| Crystal | Symmetry | Functional | Result | experiment |
|---|---|---|---|---|
| Mg2In | No. 139 | rSCAN | calculated VBM–CBM gap 0.0 eV | Mg2In (P-62m): band gap 0 eV (a metal, no gap) |
| C14H14F6N2O6S2 | No. 2 | r2SCAN+rVV10 | volume per atom 10 Å³/atom | volume 10.87 Å³/atom (173 K, diffraction) |